Calculated properties

Q: What does r2SCAN+SOC give for Ag3O (P-31m, trigonal) (remark: The undoped crystal's own electrons and holes change the coefficient by 10 μV/K or more up to 10²¹ per cm³ at 300 K, up to 10²¹ at 600 K and up to 10²¹ at 900 K, and the second set's often at heavier doping and lower temperature too. Those values, of which some even have their sign reversed, hang on the overlap, and on giving electrons and holes the same relaxation time. r2SCAN can close a real gap. HSE06 gives these bands no gap)?
A: The thermoelectric power of the undoped crystal at room temperature is -7 μV K⁻¹, the thermoelectric power of the undoped crystal at 600 K is -13 μV K⁻¹ and the thermoelectric power of the undoped crystal at 900 K is -19 μV K⁻¹.

Task: estimate the r2SCAN+U+rVV10 result for Cr3TeI7 (P3m1, trigonal).
Answer: shortest Cr–Te bond length 2.72 Å and shortest Cr–I bond length 2.75 Å

Q: What does r2SCAN meta-GGA give for MgCu6Zn5 (Cmmm, orthorhombic)?
A: The (ρλ)_max (worst transport axis) is 9.88 ×10⁻¹⁶ Ω m².

Q: What does r2SCAN+SOC give for Rb2HgPo (Fm-3m, cubic)?
A: The valence-band spin splitting is 0.00 meV, the linear spin-splitting coefficient for holes is 0.00 eV Å, the magnitude of the conduction-band spin splitting is 0.00 meV and the conduction band spin splitting parameter α_c is 0.00 eV Å.

Q: What does r2SCAN meta-GGA give for UFeAs2 (P4/nmm, tetragonal)?
A: The n(U 6d) per atom summed over filled states is 2.8, the n(U 5f) per atom summed over filled states is 3.0, the occupied U 5f band centre relative to E_F is -0.94 eV, the n(Fe 3d) per atom summed over filled states is 6.7, the occupied Fe 3d band centre relative to E_F is -3.00 eV and the n(As 4s) per atom summed over filled states is 1.5.

Task: estimate the the study of a defect (r2SCAN, against HSE06's band edges) result for interstitial F in AlTaO4 (C2/m).
Answer: mid-gap defect formation energy in the most favourable chemical-potential limit 1.24 eV and formation energy of interstitial F at mid-gap, referenced to elemental F -1.67 eV

Task: estimate the r2SCAN meta-GGA result for NaCeO(PO4) (C2/c, monoclinic).
Answer: enthalpy of formation -2.88 eV atom⁻¹

Q: What does r2SCAN with HSE06 band edges give for a K antisite on the Cd site in K3Cd2SbO6 (C2/m, monoclinic) (remark: further charges may be stable)?
A: The no-phonon line energy for electron trapping by the defect in charge state 0 is 2.42 eV, the d_FC (electron capture, initial charge state 0) is 0.93 eV, the average phonon energy for electron capture in charge state 0 is 49 meV, the lower bound on the HR factor for electron capture at charge 0 is 19.0, the classical energy barrier to non-radiative electron capture by the defect in charge state 0 is 0.60 eV and the PL peak position for radiative electron capture by the 0 charge state is 1.49 eV.

Q: What does r2SCAN with HSE06 band edges give for a Sr antisite on the Sc site in Sr6Sc2Al4O15 (C2, monoclinic)?
A: The spectral width of the emission at room temperature (e⁻ capture, initial q = 0) is 0.78 eV.

In the lab, Ga0.25Al0.75N (alloy, P63mc) shows a band gap of 5.2 eV (film, doped, 295 K, photoluminescence).
Task: estimate the B3LYP result for ordered Ga0.25Al0.75N (P-43m, cubic) ((111)-plane biaxial strain: +0.75%).
Answer: theoretical smallest direct gap 5.203 eV

Q: What does r2SCAN meta-GGA give for CaMgPd2Ge2 (P-3m1, trigonal)?
A: The energy width ΔE of the hyperbolic window is 0.00 eV and the mean interband ε″ (800–2500 nm) is 24.

Q: What does HSE06 hybrid DFT give for a Zr interstitial in ordered Zr0.75Ti0.25O2 (I-42m, tetragonal)?
A: The (+4/+3) defect level above the top of the valence band is 3.59 eV and the (+4/+3) defect level below the bottom of the conduction band is 1.54 eV.

Task: estimate the r2SCAN meta-GGA result for a Se dopant on a Te site (10-fold site) in Tl5Te3 (I4/mcm, tetragonal) (sublattice concentration 1/12).
Answer: D(E) averaged from about 0.4 eV below to about 0.4 eV above E_F 0.380 states/eV per atom

Task: estimate the r2SCAN meta-GGA result for Sr2CuAu4Zn3 (P-4m2).
Answer: intraband plasma frequency 5.31 eV, rms band velocity at the Fermi level 7.22 ×10⁵ m/s, ρ_0λ product 13.6 ×10⁻¹⁶ Ω m², ħω_p,min 4.20 eV, largest principal plasma frequency 5.78 eV and ρλ product along the best axis 11.7 ×10⁻¹⁶ Ω m²

Task: estimate the HSE06 hybrid DFT result for TlHgICl2 (P21/m, monoclinic).
Answer: theoretical minimum direct energy gap 3.56 eV, theoretical E_g (with SOC) 3.22 eV and theoretical lowest direct energy gap with spin–orbit effects 3.35 eV

Task: estimate the SOGGA result for PtPb2 (Fm-3m, cubic).
Answer: enthalpy of formation -0.12 eV atom⁻¹